In3SbP2As2 in #38
functional: AM05
computed band gap E_g: 0.0 eV

MnGe (manganese germanide) in #12
functional: DFT (r2SCAN)
computed band gap E_g: 0.0 eV
measured: MnGe (P213): band gap 0 eV (a metal, no gap)